| formula | space group | system | theory | average linear CTE at room temperature [×10⁻⁶ K⁻¹] | macroscopic Grüneisen parameter at room temperature | constant-pressure heat capacity (Cp) at room temperature [J/(mol K)] | entropy (298.15 K) [J/(mol K)] | experiment |
|---|---|---|---|---|---|---|---|---|
| B1 cesium fluoride (CsF) | - | 2 GPa | PET-OMAD-S (machine-learned potential) | 23.64 | 1.521 | 49.84 | 88.70 | CsF (Fm-3m) at ambient pressure: linear thermal expansion coefficient 31.7 10⁻⁶/K, heat capacity 51.09 J/(mol K) (298 K), standard entropy 92.8 J/(mol K) (298.15 K, evaluated compilation); CsF (NaCl structure, Fm-3m) at ambient pressure: Grüneisen parameter 1.49 (298 K, thermal expansion data) |
| magnesium arsenide (Mg$_3$As$_2$) | C2/m | - | PET-OMAD-S (machine-learned potential) | 17.79 | 1.561 | 118.85 | 160.65 | - |
| zincblende boron phosphide (BP) | - | - | GGA-PBE | 3.100 | 0.720 | 29.68 | 20.02 | linear thermal expansion coefficient 2.9 10⁻⁶/K (293 K), heat capacity 29.6 J/(mol K) (cubic), standard entropy 27 J/(mol K) |
| B$_6$Lu$_2$Y | R-3m | - | GGA-PBEsol | 6.006 | 1.246 | 161.37 | 145.89 | - |
| zincblende boron arsenide (BAs) | - | 6 GPa | GGA-PBEsol | 3.148 | 0.740 | 33.42 | 30.64 | BAs (F-43m) at ambient pressure: Grüneisen parameter 0.82 (295 K, from measured expansion), standard entropy 31.5 J/(mol K) (298 K); BAs (zinc blende, F-43m) at ambient pressure: linear thermal expansion coefficient 3.85 10⁻⁶/K (298 K, temperature-dependent X-ray diffraction); BAs (zincblende, F-43m) at ambient pressure: heat capacity 31.4 J/(mol K) (300 K) |
| zincblende aluminium phosphide (AlP) | - | - | GGA-PBEsol | 2.896 | 0.452 | 41.32 | 42.46 | linear thermal expansion coefficient 4.5 10⁻⁶/K (zinc blende), heat capacity 42 J/(mol K) (298 K), standard entropy 47.3 J/(mol K) (zincblende, 298.15 K) |
| ordered Sc$_{0.75}$In$_{0.25}$N | Pm-3m | - | PET-OMAD-S (machine-learned potential) | 9.031 | 1.867 | 39.90 | 36.18 | - |
| NaCl-type strontia (SrO) | - | - | GGA-PBEsol | 12.82 | 1.634 | 45.78 | 54.90 | linear thermal expansion coefficient 13.3 10⁻⁶/K (273 to 1473 K), Grüneisen parameter 1.733 (rock salt, 296 K, thermodynamic, from expansion, bulk modulus and heat capacity), heat capacity 45.4 J/(mol K) (300 K), standard entropy 54.4 J/(mol K) (298 K) |
| antifluorite rubidium telluride (Rb2Te) | - | - | GGA-PBEsol | 28.05 | 1.313 | 76.65 | 166.95 | - |
| Cs3RbCl4 | Pm-3m | - | GGA-PBEsol | 38.14 | 1.687 | 208.08 | 413.92 | - |
| ordered Si$_{0.875}$Ge$_{0.125}$ | P-43m | - | PET-OMAD-S (machine-learned potential) | 2.473 | 0.378 | 20.49 | 21.58 | - |
| rocksalt lanthanum phosphide (LaP) | - | - | GGA-PBEsol | 9.126 | 1.456 | 47.80 | 66.50 | heat capacity 44.36 J/(mol K) (single crystal, 300 K, relaxation calorimetry) |
| ordered MgSe$_{0.75}$S$_{0.25}$ | Pm-3m | - | GGA-PBEsol | 17.41 | 1.800 | 47.96 | 62.92 | - |
| B2 NiAl | Pm-3m | - | LDA | 11.48 | 1.969 | 45.66 | 50.54 | linear thermal expansion coefficient 14.5 10⁻⁶/K (mean up to 600 C), heat capacity 10.984 cal/(mol K) (298 K), standard entropy 12.93 cal/(mol K) (CsCl type, 298 K) |
| AlB2-type hafnium diboride (HfB2) | - | - | PET-OMAD-S (machine-learned potential) | 4.845 | 1.143 | 50.58 | 45.66 | linear thermal expansion coefficient 6 10⁻⁶/K (ceramic, 298 to 373 K), heat capacity 11.89 cal/(mol K) (293 K), standard entropy 10.2 cal/(mol K) (298 K) |
| Hf3TiH8 | I4/mmm | - | PET-OMAD-S (machine-learned potential) | 6.409 | 1.284 | 118.58 | 157.7 | - |
| BaK | Pm-3m | - | GGA-PBEsol | 33.12 | 1.014 | 53.12 | 123.96 | - |
| rock-salt YS | Fm-3m | - | PET-OMAD-S (machine-learned potential) | 11.73 | 1.819 | 46.44 | 58.68 | - |
| rocksalt cesium iodide (CsI) | - | - | LDA | 29.38 | 1.490 | 51.52 | 121.06 | CsI (B2, Pm-3m): standard entropy 123.1 J/(mol K) (298.15 K); CsI (Pm-3m): linear thermal expansion coefficient 48 10⁻⁶/K (300 K), Grüneisen parameter 1.94, heat capacity 51.9 J/(mol K) (298 K) |
| ordered Mg$_{0.25}$Zn$_{0.75}$S | P-43m | - | GGA-PBEsol | 5.850 | 0.693 | 44.84 | 57.26 | - |
| Mg4AgPd3Sb4 | P-43m | - | GGA-PBEsol | 13.39 | 1.755 | 294.1 | 434.6 | - |
| rock-salt SrS | Fm-3m | - | PET-OMAD-S (machine-learned potential) | 14.27 | 1.494 | 48.26 | 68.92 | linear thermal expansion coefficient 14 10⁻⁶/K (rock salt, 298 K), heat capacity 48.7 J/(mol K) (298 K), standard entropy 16.3 cal/(mol K) (298.15 K, low-temperature calorimetry) |
| zincblende beryllium telluride (BeTe) | - | - | PET-OMAD-S (machine-learned potential) | 7.026 | 0.799 | 41.26 | 53.10 | linear thermal expansion coefficient 7.66 10⁻⁶/K (300 K, handbook value) |
| rock-salt TlBr | Fm-3m | - | PET-OMAD-S (machine-learned potential) | 31.54 | 1.733 | 52.02 | 123.34 | TlBr (Pm-3m): linear thermal expansion coefficient 51 10⁻⁶/K (293 to 333 K), Grüneisen parameter 2.76, heat capacity 12.07 cal/(mol K) (298.15 K); TlBr (cubic, Pm-3m): standard entropy 123 J/(mol K) (298 K) |
| germanium-I (Ge) | - | - | PET-OMAD-S (machine-learned potential) | 5.951 | 0.669 | 23.26 | 32.88 | linear thermal expansion coefficient 5.8 10⁻⁶/K (300 K), Grüneisen parameter 0.72 (298 K), heat capacity 22.5 J/(mol K) (historical 1886 measurement), standard entropy 31.1 J/(mol K) (298.15 K, evaluated compilation) |
| As$_2$Pd$_2$Sr | Fmmm | - | GGA-PBEsol | 16.61 | 2.214 | 126.00 | 206.95 | As2Pd2Sr (I4/mmm): heat capacity 124 J/(mol K) (300 K, relaxation calorimetry) |
| Al$_4$CoRu$_3$ | Im-3m | - | GGA-PBEsol | 8.123 | 1.772 | 182.16 | 195.52 | - |
| fcc ruthenium metal (Ru) | - | - | GGA-PBEsol | 7.575 | 2.597 | 24.67 | 31.11 | Ru (P63/mmc): linear thermal expansion coefficient 6.4 10⁻⁶/K (298 K); Ru (hcp, P63/mmc): heat capacity 24.1 J/(mol K) (at 0 or 20 C, source inconsistent), standard entropy 28.53 J/(mol K) (298 K) |
| ordered K$_{0.25}$Na$_{0.75}$Cl | Pm-3m | - | PET-OMAD-S (machine-learned potential) | 44.24 | 1.870 | 51.78 | 79.34 | - |
| Au$_2$CuY$_3$ | P-3m1 | - | PET-OMAD-S (machine-learned potential) | 13.58 | 1.838 | 149.94 | 287.58 | - |
| rocksalt scandium mononitride (ScN) | Fm-3m | - | GGA-PBEsol | 7.640 | 1.752 | 38.18 | 29.92 | linear thermal expansion coefficient 8.4 10⁻⁶/K (face-centred cubic, 293 to 1343 K), heat capacity 37.1 J/(mol K) (298.15 K), standard entropy 7.1 cal/(mol K) (298 K) |
| AlBN$_2$ | P-4m2 | - | GGA-PBE | 3.726 | 1.079 | 52.80 | 30.528 | - |